DFT results

With HSE06, we obtain for FeSn2(BO3)2 [C2/m] a largest sphere-integrated Fe moment magnitude of 3.46 μB.

With r2SCAN, we obtain for Al₆Ge₅(10-11) [R-3c] (Al-terminated, with Al and Ge beneath, from the bulk band edges) a surface ionization potential (IP) of 4.60 eV.

Calculations on MoPt [Pmma] (-1.5% (001) biaxial strain) with MEAM (force field) yield a volume per atom of 14.6 Å^3/atom.

With r²SCAN+rVV10, we obtain for a-In₁₉Ge₃₈Se₄₃ (at.%) (remark: a learned potential made the glass) a harmonic specific heat at 500 K of 0.294 J/g·K and a harmonic specific heat at 600 K of 0.296 J/g·K.

Calculations on ZrNi₂As₂ [I4/mmm] with TPSS yield a D(E) averaged from about 0.2 eV below to about 0.2 eV above EF of 0.524 states/eV per atom.

Calculations on MgPt₆Zn₅ [Immm] with r2SCAN yield a CIE L* of 80, a CIELAB a* of 0.00, a yellowness (b*) of 5 and a chroma in the CIE L*a*b* colour space of 5.

Calculations on Mg₂Sn₃O₈ [C2/m] with PBEsol yield a static dielectric constant of 9.7.

With r2SCAN, we obtain for NiZr₃S₆ [R-3] an intraband plasma frequency of 1.53 eV, an rms electron group velocity at EF of 2.29 ×10⁵ m/s, a ρ0λ product of 51.8 ×10⁻¹⁶ Ω m², a smallest principal plasma frequency of 1.35 eV, a plasma frequency along the direction where it is highest of 1.61 eV and a ρ0λ along the best axis of 47.6 ×10⁻¹⁶ Ω m².

Calculations on a (100)-oriented film of Ni₂Si (thickness of about 8 Å, with substitution of the outermost Ni by Pd) with HSE06 yield an electron work function of 4.84 eV.

Calculations on Ge on the Ta site (Ge_{Ta}) in a-O₇₁.₄₃Ta₂₈.₅₇ (site-to-site average) with r2SCAN (remark: the same calculation in HSE06 failed its lab check; a learned potential made the glass) yield a (-/0) CTL above the VBM of 0.45 eV, a (2-/-) CTL above the VBM of 3.81 eV, a (3-/2-) CTL above the VBM of 2.53 eV and a (3-/-) CTL above the VBM of 3.17 eV.

Calculations on La2AgAlTe5 [Cmc21] with r²SCAN+rVV10 yield an average electron effective mass of 0.70 m_0.

With PET-OMAD-S (machine-learned potential), we obtain for ordered In₀.₂Ga₀.₂Al₀.₆Sb [Imm2] a Voigt–Reuss–Hill shear modulus of 26.18 GPa, a Hill-averaged Young's modulus of 66.49 GPa, a VRH Poisson's ratio of 0.270, an estimated Vickers hardness (empirical correlation) of 3.953 GPa, a longitudinal sound velocity vl (polycrystalline) of 4.146 km/s and a polycrystalline shear wave velocity of 2.327 km/s.

Calculations on CuMgCr₄Se₈ [F-43m] with r²SCAN with spin–orbit coupling yield a total spin magnetisation (μ₀M_spin) of 0.44 T.

Calculations on RbOH [Cmc21] with r2SCAN (remark: without LO-TO splitting) yield an ω_max(Γ) of 3603 cm^-1.

Calculations on PbF₄ [C2/c] with r²SCAN+D3(BJ) yield a volume per atom of 12.5 Å^3/atom. Measurements on PbF4 (I4/mmm) find a volume of 14.48 Å³/atom (diffraction).

With r2SCAN, we obtain for V₂Rh₅Si [Pbam] an EFG tensor eigenvalue Vzz for V of -0.20 ×10²¹ V/m², a η of the EFG at V of 0.77, a V quadrupolar coupling magnitude of 0.255 MHz, a highest-frequency V NQR line of 0.051 MHz, an EFG tensor eigenvalue Vzz for Si of 2.96 ×10²¹ V/m² and a η of the EFG at Si of 0.24.

With r2SCAN, we obtain for InRu₂O₆ [P-3m1] a mean Bader basin volume V_Bader of In of 11.9 Å³, a mean Bader basin volume V_Bader of Ru of 10.1 Å³ and a mean Bader basin volume V_Bader of O of 12.7 Å³.

With r2SCAN, we obtain for Al2GeS [I-42d] a B/G of 1.81, a P-wave velocity VP of 6.31 km/s, a transverse acoustic velocity of 3.56 km/s, a mean acoustic wave velocity of 3.96 km/s, a θ_Debye of 421 K and a minimum lattice thermal conductivity of 0.95 W/m·K.

With SG4, we obtain for MgScGa(10-10) [P-62m] (slab thickness = 12.0 Å) (remark: doubtful: it includes the strain energy of another functional's geometry) a specific surface energy of 1.54 J m⁻².

With r²SCAN+U, we obtain for NiMn(CO₃)₂ [R-3] a largest atom-resolved magnetic moment of 4.31 μB, a magnetic polarization J of 0.36 T and an energy advantage of parallel spin alignment over the best alternative arrangement of -10 meV per magnetic atom.

Calculations on Ca₈RhPt₂ [Cm] with r2SCAN yield a volume per atom of 29.7 Å^3/atom.

With r²SCAN+U, we obtain for a random alloy of Ti1.5In0.5O3 [R-3c] a formation enthalpy of -2.81 eV atom⁻¹.

With r²SCAN+D3(BJ)-ATM, we obtain for ZnGeO₃ [Amm2] (+0.8% axial strain in the [010] direction) (remark: without LO-TO splitting) an ω_max(Γ) of 843 cm^-1.

Calculations on NiTe₂ [Pnnm] with r²SCAN+rVV10 yield a volume per atom of 22.4 Å^3/atom. As measured, NiTe2 (P-3m1) has a volume of 22.94 Å³/atom (diffraction).

Calculations on CuAl5Se8 [C2] with r2SCAN (remark: signs depend on the cell's orientation) yield a second-order non-linear optical coefficient d16 of 9.66 pm/V, a second-order non-linear optical coefficient d23 of -7.70 pm/V, a second-order non-linear optical coefficient d22 of 5.47 pm/V and a second-order non-linear optical coefficient d14 of 2.91 pm/V.

With HSE06, we obtain for delafossite CuGaO₂ a calculated band gap of 2.45 eV. As measured, it has a band gap of 2.55 eV (powder, optical absorption).

Calculations on cubic GaAs(110) covered by cubic PbS(100) with r²SCAN+rVV10 with HSE06 band edges yield a valence-band edge of the film above that of the substrate of 0.0140 eV.

With r²SCAN with HSE06 band edges, we obtain for Cr on the Sn site (Cr_{Sn}) in wurtz-kesterite Li₂ZnSnSe₄ (defect formation energy minimized over growth conditions) a defect formation energy with EF halfway between the VBM and CBM of 1.26 eV.

Calculations on Ba on the Y site (Ba_{Y}) in cubic Y₂O₃ (Wyckoff position 8a (0, 0, 0)) with DD-RSH-CAM (remark: further charges may be stable) yield a zero-phonon transition energy for electron capture by the q = 0 defect of 5.05 eV, a relaxation energy for electron capture in charge state 0 of 1.36 eV, an average phonon energy for electron capture in charge state 0 of 47 meV, a lower bound on the Huang–Rhys factor S for electron capture in charge state 0 of 28.6, a classical nonradiative multiphonon (NMP) barrier for electron capture in charge state 0 of 2.51 eV and a photoluminescence peak energy for radiative recombination of a conduction-band electron with the defect in charge state 0 of 3.69 eV.

With r²SCAN+U, we obtain for Bi₂NiHfO₆ [P2₁/c] an EFG tensor eigenvalue Vzz for Bi of -12.5 ×10²¹ V/m², a η of the EFG at Bi of 0.66, a Bi quadrupolar coupling magnitude of 128 MHz, a highest-frequency Bi NQR line of 20.6 MHz, an EFG tensor eigenvalue Vzz for Ni of -1.01 ×10²¹ V/m² and a η of the EFG at Ni of 0.56.

With r²SCAN+U, we obtain for BaCo(CO3)F2 [P63] a hole effective mass mh* in the (001) plane of 13 m_0.

Calculations on electrons in Bi2Mg4O9 [P-3c1] with r²SCAN with spin–orbit coupling yield a Seebeck coefficient S at T = 300 K and doping concentration 1e+18 cm⁻³ of -353 μV K⁻¹ and a Seebeck coefficient S at T = 300 K and doping concentration 1e+19 cm⁻³ of -169 μV K⁻¹.